DFT results

With DFT (LDA), we obtain for TiSSe in P-3m1 a DOS at EF of 0.336 states/eV per atom.

In the lab, unstrained BaS (NaCl structure, Fm-3m) shows a smallest direct gap of 3.94 eV (2 K, at X). With HSE06@PBE, we obtain for rock salt barium monosulfide (+2% equibiaxial strain in (001), other strain components zero) a calculated Eg (direct) of 3.208 eV.

Calculations on TiMnAs in P-62m with DFT-r2SCAN yield a highest magnetic moment on any atom of 3.03 μ_B and an absolute value of the spin polarization at EF of 7 %.

With DFT-r2SCAN, we obtain for AgCd in Pm-3m (under uniaxial strain of -1.2% in the [111] direction) an ab-plane ρ × λ of 9.126 10⁻¹⁶ Ω m², a ρ0 × λ (∥ c) of 8.913 10⁻¹⁶ Ω m², an E_strain of 0.906 meV atom⁻¹ and a uniaxial tensile stress (negative in compression) of -1.419 GPa.

With VASP (PBEsol with hybrid band edges), we obtain for InP with 10^16.72 zinc dopant atoms per cubic centimetre, synthesized at 850 °C with the anion share set to 0.9 a log10 hole carrier concentration (cm-3) of 16.68, an acceptor transition level relative to the VBM of 0.0341 eV and a dopant supersaturation of -0.680 eV.

Calculations on BaBi3O4Te2 in Amm2 with DFT-r2SCAN yield a magnetization M of 0.00 μB/atom.

With DFT-r2SCAN, we obtain for FeBe3 in I4/mmm an average volume per atom of 8.5 Å³ per atom.

Calculations on KCdGeAs2 in P-1 with r2SCAN+rVV10 yield an electron effective mass of 0.44 m_0.

Calculations on the (11-20) face of Mo2N (dimolybdenum nitride) in R-3m (5.8 Å slab) with DFT (LDA) yield a density of states within about 0.2 eV of the Fermi energy of 0.733 states/eV per atom.

With DFT-r2SCAN, we obtain for Pb2TeO5 in C2/c (temperature: 300) a r2SCAN Boltzmann-transport lattice thermal conductivity κl along the best-conducting direction at room temperature of 1.97 W/mK, a lattice thermal conductivity along the least conductive direction at room temperature (BTE, r2SCAN) of 1.09 W/mK, a ratio of maximum to minimum directional lattice thermal conductivity at room temperature from the Boltzmann transport equation with the r2SCAN functional of 1.81, an isotropic average of the lattice thermal conductivity tensor at room temperature without isotopic disorder (phonon Boltzmann equation, r2SCAN meta-GGA) of 1.48 W/mK, a mean relative phonon linewidth at room temperature (r2SCAN) of 4.8 % and a proportion of the phonon thermal conductivity due to interband tunnelling at room temperature in r2SCAN of 24 %.

Calculations on ScGaN2 in R-3m with DFT-PBEsol yield a lattice parameter a of 3.105 Å, a unit cell dimension c of 14.75 Å, a density of 5.771 g/cm^3, a mean nearest-neighbour distance of 2.162 Å, a shortest Sc–neighbor distance in the first coordination shell of 2.199 Å and a longest Sc–X distance (X = first-shell neighbor) of 2.199 Å.

With DFT-r2SCAN, we obtain for CuCrS2 (copper chromium disulfide) in R3m a density of 4.57 g/cm^3, a decomposition energy ΔEd (compound minus competing phases) of 10 meV atom⁻¹ and a cohesive energy Ec of 4.09 eV per atom.

With DFT-PBE, we obtain for Cr5MnAs2 in P-4m2 (nonmagnetic calculation) an average volume per atom of 11.9 Å³ per atom.

As measured, Li2AuGa (F-43m) has a volume of 14.81 Å³/atom (diffraction). With PET-OMAD-S (machine-learned potential), we obtain for Li2AuGa in F-43m an average volume per atom of 14.4 Å³ per atom.

Calculations on LiPN2 in I-42d with PBE0@PBE yield a calculated Eg (direct) of 6.675 eV.

Calculations on GdRh3B2 in P6/mmm with DFT-r2SCAN yield a shear modulus μ of 68.5 GPa and a modulus of elasticity of 186 GPa.

With DFT-PBEsol, we obtain for ordered Si0.25Ge0.75O2 in C2 a hole eff. mass (directional harmonic avg.) of 2.728 m_0.

Calculations on AlCl3 (aluminium trichloride) in C2/m with PBE+D3(BJ) yield a static k value of 5.5.

Calculations on Al2TaRu3 in P4/mmm with DFT-PBEsol yield an ab-plane ρ × λ of 14.17 10⁻¹⁶ Ω m², a ρ0 × λ (∥ c) of 12.66 10⁻¹⁶ Ω m², a νH of 0.277, a polycrystalline longitudinal elastic wave velocity vl of 6.152 km/s, a transverse acoustic velocity vT in polycrystalline form of 3.415 km/s and a Debye temperature from elastic wave velocities of 469.6 K.

Calculations on TaTiMoP3 in P3m1 with PET-OMat-S (machine-learned potential) yield an enthalpy of formation of -0.88 eV per atom.

With PBE+U, we obtain for tetragonal barium metatitanate in P4mm (+1.6% (100) biaxial strain) a lowest optical phonon frequency at Γ (imaginary shown as negative) of -106.7 cm^-1.

With DFT-PBE, we obtain for ordered AlAs0.5P0.5 in P-4m2 a hole eff. mass (directional harmonic avg.) of 0.280 m_0 and an alloy formation enthalpy from the F-43m parent compounds AlAs and AlP of 8.237 meV atom⁻¹.

With DFT-r2SCAN, we obtain for ThAgSi in P63/mmc a density of 9.11 g/cm^3, a decomposition energy ΔEd (compound minus competing phases) of 10 meV atom⁻¹, a cohesive energy Ec of 4.97 eV per atom and a total density of states (TDOS) at EF of 0.94 per eV per atom.

With GLLB-SC, we obtain for KNa2CuO2 in I4mm (at 8 GPa) (remark: doubtful) a hole eff. mass (directional harmonic avg.) of 2.838 m_0.